When CaNi2SiAs (space group I4mm) is calculated with r2SCAN meta-GGA, the As 4p orbital occupancy per atom is 4.1 and the centroid of the occupied As 4p PDOS (EF = 0) is -4.17 eV.
When Ba2CuSe3 (space group Immm) is calculated with DFT (PBEsol), the volume is 29.0 Å³/atom.
When AgO4Sr2 (space group I4/mmm) is calculated with MACE-MPA-0 (machine-learned potential), the elastic constant C44 is 42.71 GPa, the polycrystalline Poisson's ratio ν (Hill average) is 0.301, the longitudinal sound speed in the polycrystalline material is 5.341 km/s, the polycrystalline shear wave velocity is 2.850 km/s and the elastic-constant Debye temperature TD is 383.2 K.
We ran r2SCAN+SOC on holes in Sr3Ga4O9 (space group P-1) (remark: The holes are so heavy that they may hop rather than move in bands, which the calculation assumes) and found that its peak τ-scaled power factor σS²/τ at room temperature is 2.7 ×10¹⁰ W/(m K² s), its peak τ-scaled power factor σS²/τ at 600 K is 3.5 ×10¹⁰ W/(m K² s) and its peak τ-scaled power factor σS²/τ at 900 K is 4.3 ×10¹⁰ W/(m K² s).
When a film of BiOBr (001) (P4/nmm) on ZnSb (100) (Pbca) is calculated with r2SCAN+rVV10, the W_sep is 0.23 J/m^2 and the shortest interfacial contact distance is 3.48 Å.
When La2PdPt4Zn3 (space group P-4m2) is calculated with r2SCAN meta-GGA, the ħω_p is 3.42 eV, the vF,rms is 4.55 ×10⁵ m/s, the ρ0λ product is 21.7 ×10⁻¹⁶ Ω m², the smallest intraband plasma frequency is 3.08 eV, the maximum Drude plasma frequency is 3.57 eV and the ρλ product along the best axis is 20.6 ×10⁻¹⁶ Ω m².
We ran r2SCAN meta-GGA on Fe4P4Ta5 (space group I4/m) and found that its Ta 5d orbital occupancy per atom is 4.2, its centroid of the occupied Ta 5d PDOS (EF = 0) is -3.36 eV, its Fe 3d orbital occupancy per atom is 6.8, its centroid of the occupied Fe 3d PDOS (EF = 0) is -2.68 eV, its P 3p orbital occupancy per atom is 3.7 and its centroid of the occupied P 3p PDOS (EF = 0) is -5.87 eV.
When GdO4V (space group P4/nbm) (-3% strain along the [110] axis, no transverse cell relaxation) is calculated with MACE-MPA-0+D3(BJ) (machine-learned potential) (remark: without LO-TO splitting), the top zone-centre optical mode is 797 cm⁻¹. As measured, unstrained GdO4V (I41/a) has a highest zone-centre phonon of 830 cm⁻¹ (Raman).